Simulation summary

Sr3SiO5 [P4/ncc] was studied in DFT-r2SCAN, where its percent change of axes for 1 percent of volume (a) equals 0.48 and its percent change of axes for 1 percent of volume (c) equals 0.04.
Within DFT-r2SCAN, the (10-10) surface plane of Rh3CaB2 [P6/mmm] (top layer B, then 2 Rh and, on the other side, top layer CaRh, then B) is found to have a mean surface energy of 2.09 J/m² and a mean tensile surface stress averaged over directions of 0.3 N/m.
melilite-type CuBa2Ge2O7 was studied in DFT-HSE06, where its computed least direct gap equals 3.98 eV.
LaB3O6 [R3] (pH: 7) was studied in a Pourbaix diagram (r2SCAN, with tabulated energies of ions and oxides), where its driving force to decompose in water at pH 7 and 1.23 V equals 0.13 eV per atom, its share of its atoms other than O and H that dissolve or leave as gas at pH 7 and 1.23 V equals 100 % and its volume of the solids with oxygen that it turns into at pH 7 and 1.23 V, over its own equals 0.0.
Within DFT-r2SCAN, the (21-30) surface plane of δ-SnAu [P6_3/mmc] is found to have a work function of 4.38 eV.
amorphous Al2O3-SiO2-K2O-SrO (molar ratio 25:50:17.9:7.1) was studied in r2SCAN+rVV10 (remark: a learned potential made the glass; the cells have voids), where its density equals 2.52 g/cm³.
As measured, FeHoO3 (Pnma) has a saturation moment per atom of 0.0082 μB (orthoferrite, in a saturating field, weak ferromagnetic moment of canted antiferromagnet). orthorhombic FeHoO3 was studied in revPBE+D3 (remark: in its own antiferromagnetic order; 4f moments left out), where its magnetic moment equals 0.00 μB per atom.
In the lab, (SF3)(BF4) (phase not stated) shows a formation enthalpy of -2025 kJ/mol, or -2.332 eV/atom (298 K). (SF3)(BF4) [P213] was studied in r2SCAN+rVV10, where its formation energy equals -2.37 eV per atom.
A vacancy on the Y sublattice (V_Y) in ScY3O6 [Ia-3] (in the growth that favours it most) was studied in r2SCAN with HSE06 band edges, where its formation energy with Fermi level in mid gap equals 2.80 eV.
W3PbSr2Si3N12 [P6_3] (temperature: 300) was studied in Boltzmann equation in PET-MAD, on a structure that the potential relaxed and DFT didn't, where its free path beyond which half of the heat is carried at 300 K by the Boltzmann equation in a learned potential equals 4.4 nm, its lattice thermal conductivity along a at 300 K by the Boltzmann equation in a learned potential equals 0.94 W/(m K), its lattice thermal conductivity along b at 300 K by the Boltzmann equation in a learned potential equals 0.94 W/(m K) and its lattice thermal conductivity along c at 300 K by the Boltzmann equation in a learned potential equals 1.72 W/(m K).
Within DFT-r2SCAN, Mn2P2S7 [C2] is found to have an energy above hull of 54 meV/atom, a cohesive energy of 3.64 eV/atom and a density of 2.63 g/cm³.
OsAl2 [I4/mmm] was studied in DFT-r2SCAN, where its mean Bader basin volume (Os) equals 30.3 Å³ and its mean Bader basin volume (Al) equals 5.5 Å³.